DFT results

According to r2SCAN, Mg2Ni2In (space group Immm) has a mean Bader effective charge QB of Mg of 1.55 e, a mean Bader effective charge QB of Ni of -1.32 e and a mean Bader effective charge QB of In of -0.47 e.
According to r2SCAN, Zn2GeS4 (space group I-42m) has an averaged Zn self-IFC of 108 N/m, an averaged Ge self-IFC of 267 N/m and an averaged S self-IFC of 155 N/m.
According to HSE06, F_i-B_Si in zinc-blende SiGe (an ordered alloy) (remark: B_Si–F_i can rearrange into a lower defect; B_Si(-1) can rearrange into a lower defect; F_i can rearrange into a lower defect) has a complex binding energy (isolated defects minus complex) for (B_Si-F_i)^-2 formed from B_Si^-1 + F_i^-1 of -0.52 eV.
At the r2SCAN level, SrV2MoO8 (space group C2/m) (-1.5% biaxial strain in the (010) plane) shows a maximum site-projected spin moment of 1.377 μB, a ΔE vs. the undeformed cell of 2.370 meV/atom and an average in-plane stress (tensile positive) of -1.561 GPa.
At the HSE06+SOC level, electrons in CuSnAsS4 (space group Imma) shows a S (900 K, doping 1e+18 cm⁻³) of -242 μV K⁻¹, a S (900 K, doping 1e+19 cm⁻³) of -348 μV K⁻¹ and a S (900 K, doping 1e+20 cm⁻³) of -193 μV K⁻¹.
At the r2SCAN level, Sc3MoSn2N2 (space group P3m1) shows a room-temperature resistivity of 34.3 μΩ-cm.
According to B3LYP, CsCl-type TmCd (space group Pm-3m) has a shear modulus (isotropic average) of 30.1 GPa, a Young's modulus of a randomly oriented polycrystal of 77.3 GPa, a Poisson's ratio of a randomly oriented polycrystal of 0.284, a stiffness matrix element C11 of 81.0 GPa, a stiffness matrix element C12 of 49.0 GPa and a stiffness matrix element C13 of 49.0 GPa.
According to r2SCAN, Ti4Fe7Ge6 (space group Im-3m) has a V/N of 13.7 Å³/atom.
At the HSE06 level, V3O4F2 (space group P-1) shows a largest absolute integrated magnetization in any V atomic sphere of 1.59 μB.
According to r2SCAN, HoFeGe2 (space group P21/m) has a V/N of 18.0 Å³/atom.
At the r2SCAN shifted to the HSE06 gap level, lead titanium oxide (PbTiO3) (space group Imma) shows a n(0) of 2.61, an electronic contribution to the dielectric constant of 6.82, a 589 nm refractive index of 2.76, a birefringence in the long-wavelength limit of 0.006, a refractive-index anisotropy at 589 nm of 0.007 and a lowest photon energy with direct absorption coefficient α_dir ≥ 1 μm⁻¹ of 3.32 eV. As measured, PbTiO3 (P4mm) has a refractive index of 2.668 (ceramic, at 633 nm, 300 K, ellipsometry) and an electronic permittivity of 6.25.
At the r2SCAN level, Y4Co2Zn3 (space group P2/m) shows a d ln μ/d ln V of the magnetic moment μ of 1.28 and a B of 64.2 GPa.